DFT results

| formula | symmetry | functional | linear specific heat coefficient at the r2SCAN level [mJ/(mol K²)] | experimental value |
|---|---|---|---|---|
| kotulskite (palladium monotelluride) | P6<sub>3</sub>/mmc | r2SCAN with the coupling to phonons | 6.61 | Sommerfeld coefficient 6.3 mJ/(mol K²) (below 10 K, from the heat capacity, on a polycrystal) |